Computed values

- HfO₆Rb₂Sb₂ (C2/m), 121Sb Mössbauer spectrum: r2SCAN+rVV10 isomer shift against InSb (Sb) -0.31 mm/s, quadrupole coupling (Sb) 14.71 mm/s, field gradient Vzz (Sb) -33.5 ×10²¹ V/m², field gradient's asymmetry (Sb) 0.00
- Hg2CdTe2Se (Cmc21): r2SCAN+rVV10 vibrational free energy (50 K) 14 meV/atom, vibrational free energy (100 K) 4 meV/atom, vibrational free energy (200 K) -32 meV/atom, vibrational free energy (298 K) -79 meV/atom, vibrational free energy (600 K) -269 meV/atom, vibrational free energy (1000 K) -581 meV/atom
- Bi₂BrLuO₄ (P4/mmm): r2SCAN+rVV10 volume 16.8 Å³/atom [expt.: volume = 16.82 Å³/atom (diffraction)]
- scheelite-type BaO₄W, O interstitial: r2SCAN with HSE06 band edges unpaired electrons (charge +3) 1, unpaired electrons (charge +2) 0.00, unpaired electrons (charge +1) 1, unpaired electrons (charge 0) 0.00, unpaired electrons (charge -1) 1, unpaired electrons (charge -2) 0.00
- C₁₇H₁₂F₃NO₂ (P-1): r2SCAN+rVV10 distance to the next valence band 0.07 eV
- As₂MgO₆ (P-31m): HSE06 theoretical band gap 5.29 eV
- HfO₈Si₂Zr (I-4m2): r²SCAN (remark: signs depend on the cell's orientation) electrons' part of the Pockels coefficient (r51) 0.01 pm/V, electrons' part of the Pockels coefficient (r13) 0.02 pm/V
- MgSO₄·4H₂O (P1): r2SCAN+rVV10 volume 8.4 Å³/atom [expt.: MgH8SO8 (P21/c): volume = 8.84 Å³/atom (diffraction)]
- NbPt12Al3 (P4/mmm): r²SCAN interband ε2 (0.5 eV) 32, interband ε2 (0.75 eV) 31, interband ε2 (1 eV) 30, interband ε2 (1.25 eV) 33, interband ε2 (1.5 eV) 34, interband ε2 (2 eV) 36
- CdHg₂S₂Se (Cmc2₁): r2SCAN + spin-orbit coupling (remark: The undoped crystal's own electrons and holes change the coefficient by 10 μV/K or more up to 10¹⁹ per cm³ at 600 K and up to 10²⁰ at 900 K, and the second set's often at heavier doping and lower temperature too. Those values, of which some even have their sign reversed, hang on the gap, and on giving electrons and holes the same relaxation time. r2SCAN usually makes a gap too narrow. HSE06 gives these bands a gap of 0.79 eV) undoped Seebeck coefficient (a, 300 K) -399 μV/K, undoped Seebeck coefficient (a, 600 K) -192 μV/K, undoped Seebeck coefficient (a, 900 K) -134 μV/K, undoped Seebeck coefficient (b, 300 K) -386 μV/K, undoped Seebeck coefficient (b, 600 K) -190 μV/K, undoped Seebeck coefficient (b, 900 K) -134 μV/K
- Ag₂CaF₁₂ (P-4m2): r2SCAN+rVV10 volume 15.0 Å³/atom
- Ca₂GaIrRuSi (Pmm2), +2.25% shear, axes [010] and [100]: r²SCAN (remark: without LO-TO splitting) highest zone-center phonon 359 cm-1
- AuGe₂SrZn (I-4m2): r²SCAN unscreened plasma energy of free electrons 4.92 eV, least unscreened plasma energy over polarisations 4.52 eV, lowest plasmon 13.64 eV, sunlight absorbed by an opaque piece 47 %, daylight through a 10 nm film 29 %, width of hyperbolic range 0.00 eV
- α-MoGe₂(101)/monoclinic Ta₂O₅(110) Schottky contact: r2SCAN+rVV10 with HSE06 band edges (remark: this method failed a lab check: a barrier's change between two metals on one substrate) electron barrier 1.33 eV, hole barrier 3.35 eV
- CoNiInSb (Pmma), +3% biaxial strain in the (100) plane: LDA density of states within about 0.2 eV of the Fermi level 0.729 states/eV per atom, spin polarisation near the Fermi level -34.05 %, largest spin moment on one atom 0.716 μB, energy relative to the unstrained cell 8.082 meV/atom, mean in-plane stress, positive in tension 3.571 GPa
- tetragonal Sr₂Nb₅O₉(001) grown on cubic CdS(100): r2SCAN+rVV10 (remark: this method failed a lab check: work of separation) work of separation 1.04 J/m²